Computed values

Within PBE, TaP (space group I41md) is found to have a softest optical mode frequency at q = 0 (negative if unstable) of 139.5 1/cm.
RbKPt3Se4 (space group Fmm2) (temperature: 300) was studied in Boltzmann equation in PET-OMAD, on a structure that the potential relaxed and DFT didn't, where its off-diagonal fraction κOD/κL at 300 K (phonon Boltzmann transport, MLFF) equals 12 %, its proportion of heat-carrying phonon scattering due to 4-phonon interactions at 300 K (Peierls-Boltzmann equation, machine-learning force field) equals 22 % and its MFP below which phonons contribute 50% of κ_lat at 300 K (ML potential, BTE) equals 8.6 nm.
Within HSEsol, cubic perovskite RbSnBr3 is found to have a net magnetization of 0.00 μ_B/atom.
CsRbCaBr2Cl2 (space group Cmcm) was studied in r²SCAN, where its volumetric mass density equals 3.17 g cm⁻³, its formation energy ΔEcp relative to the most competing phases equals 4 meV/atom and its cohesive energy Ec equals 3.61 eV per atom.
Within PBEsol, K2Li2Mg3H10 (space group I4/mmm) is found to have a volumetric mass density of 1.52 g cm⁻³.
GdAu2 (space group P6222) was studied in r²SCAN, where its maximum magnetic moment on an individual atom equals 7.14 μB, its μ0M equals 1.32 T, its magnitude of the spin polarization at the Fermi level equals 2 % and its FM stabilisation energy against the most favourable competing order equals 17 meV per magnetic atom.
Within PBEsol, scheelite-type SrMoO4 (space group I41/a) is found to have a mean atomic volume of 14.4 Å³/atom. Experiment gives it a volume of 14.59 Å³/atom (diffraction).
In2O3 (space group Pbcn) was studied in PBE (remark: doubtful), where its εs equals 15.5.
rock-salt SrS (space group Fm-3m) (under an applied pressure of 4 GPa) was studied in PBEsol, where its mean atomic volume equals 25.0 Å³/atom. Measurements on SrS (Fm-3m) at ambient pressure find a volume of 27.14 Å³/atom (diffraction).
Cs2PtI2Cl4 (space group I4/mmm) was studied in r²SCAN+rVV10, where its volumetric mass density equals 4.89 g cm⁻³, its formation energy ΔEcp relative to the most competing phases equals 8 meV/atom and its cohesive energy Ec equals 3.14 eV per atom.
Cs2Ti2O5 (space group C2/m) was studied in HSE06, where its theoretical minimum direct band gap equals 5.17 eV.
RbLiZrF6 (space group F-43m) was studied in PBE, where its theoretical minimum direct band gap equals 6.78 eV.
Within r²SCAN, K2Mo3Se7 (space group P321) is found to have a volumetric mass density of 4.85 g cm⁻³, a formation energy ΔEcp relative to the most competing phases of 46 meV/atom and a cohesive energy Ec of 3.86 eV per atom.
Cd_Al in ordered Sc0.5Al0.5N (space group Cm) (+1.5% biaxial strain in the (10-10) plane (cubic {211}), 1 in 9 substituted) was studied in PBE, where its total magnetization of the cell equals 1 μB and its largest on-site spin moment equals 0.263 μB.
Within PBEsol, PtCoNiAl3 (space group P4mm) is found to have a basal-plane ρλ of 11.81 10⁻¹⁶ Ω m², a (ρλ)_c of 12.46 10⁻¹⁶ Ω m², a Poisson's ratio from the Hill-averaged bulk and shear moduli of 0.326, a longitudinal sound speed in the polycrystalline material of 5.758 km/s, a S-wave velocity of the polycrystalline material of 2.929 km/s and a ΘD (elastic) of 421.9 K.
nantokite (CuCl) was studied in PBE, where its hole effective mass mh* harmonically averaged over directions equals 0.810 m_0. Measurements on CuCl (F-43m) find a hole mass of 1.8 m_e (from exciton reduced and total masses, exciton spectroscopy).
Ti2InB2 (space group P63/mmc) was studied in r²SCAN, where its ΔHf equals -0.80 eV per atom.
Within r²SCAN, BiHg2BeF7 (space group P1) is found to have a volumetric mass density of 7.39 g cm⁻³, a formation energy ΔEcp relative to the most competing phases of 28 meV/atom and a cohesive energy Ec of 3.57 eV per atom.
Within r²SCAN, Ta2Re3 (space group R-3m) is found to have a softest optical mode frequency at q = 0 (negative if unstable) of 143.7 1/cm.
Within PBEsol, anti-CdI2-type Ta2C is found to have a density of states within about 0.2 eV of the Fermi energy of 0.232 states/eV per atom, an average Fermi velocity of 4.414 10⁵ m/s, a directionally averaged bare plasma frequency of 3.590 eV, a ħω_p,ab of 3.454 eV, an intraband plasma energy for polarisation parallel to the c axis of 3.847 eV and a ρ0λ averaged over transport directions of 22.66 10⁻¹⁶ Ω m².
Within r²SCAN, ThIrH3 (space group P-6m2) is found to have a volumetric mass density of 11.35 g cm⁻³, a formation energy ΔEcp relative to the most competing phases of 297 meV/atom and a cohesive energy Ec of 4.32 eV per atom.
Na2MgSiS4 (space group C2) was studied in r²SCAN, where its high-frequency dielectric constant equals 3.73, its frequency of the softest optical mode at the Brillouin-zone center equals 75 1/cm, its highest zone-centre vibrational frequency including the LO shift equals 566 1/cm and its average frequency of the IR-active modes equals 102 1/cm.
CaMg2Sb2 (space group P-3m1) (-0.5% biaxial strain parallel to (0001)) was studied in PBEsol, where its mean atomic volume equals 27.7 Å³/atom. Experimentally, unstrained CaMg2Sb2 (P-3m1) has a volume of 28.51 Å³/atom (diffraction).
BaFe2As2 (space group I4/mmm) (under an applied pressure of 20 GPa) was studied in SCAN, where its density of states within about 0.2 eV of the Fermi energy equals 0.430 states/eV per atom.
Within r²SCAN+U, TiVF6 (space group R-3) is found to have a ΔHf of -3.45 eV per atom.
Within vdW-DF3-opt2, InSe (space group I-42d) is found to have a ΔHf of -0.38 eV per atom. Experiment gives InSe (phase not stated) a formation enthalpy of -118 kJ/mol (298.15 K).
Within Boltzmann equation in PET-MAD, on a structure that the potential relaxed and DFT didn't, K2TeO4 (space group C2/c) (temperature: 300) is found to have an average phonon thermal conductivity at 300 K from Boltzmann transport with an ML potential of 2.33 W/mK, a largest eigenvalue of the κl tensor at 300 K (MLIP + BTE) of 3.56 W/mK, a phonon thermal conductivity κph in the direction where it is lowest, from the Boltzmann equation with an ML potential at 300 K of 1.64 W/mK, a ratio of maximum to minimum directional lattice thermal conductivity at 300 K from the Boltzmann transport equation with a machine learning interatomic potential of 2.17, an average isotopically pure lattice thermal conductivity at 300 K (BTE, machine-learning potential) of 2.34 W/mK and a MLIP-predicted mean relative line width of the phonon modes at 300 K from the Peierls-Boltzmann equation of 3.1 %.
NaZnSb (space group P4/nmm) (at 1 GPa) was studied in PET-MAD-S 1.6 (machine-learned potential), where its mean atomic volume equals 23.3 Å³/atom. When NaZnSb (P4/nmm) at ambient pressure is measured, the volume is 24.61 Å³/atom (diffraction).
ordered Cd0.5Zn0.5O(103) surface (space group I-42d) was studied in r²SCAN+rVV10, where its surface energy equals 1.33 J/m2.
InAlNSb (space group R3m) was studied in vdW-DF2, where its density of states within about 0.2 eV of the Fermi energy equals 0.239 states/eV per atom.
Within a calculation of effective masses (r²SCAN on HSE06's structure, without spin-orbit coupling), RbAcO2 (space group R-3m) is found to have a smallest principal effective mass of holes of 1.13 m_0, a highest hole effective mass in any crystal direction of 2.12 m_0, a splitting between the top two valence bands at the VBM of 0.15 eV, a smallest vertical gap to the next band up among states near the conduction band edge of 2.26 eV and a smallest separation ΔE_min to the next band for near-edge hole states of 0.08 eV.
Hf3TiNi4Sn4 (space group P-43m) was studied in PET-OMAD-S (machine-learned potential), where its bulk elastic modulus equals 122 GPa.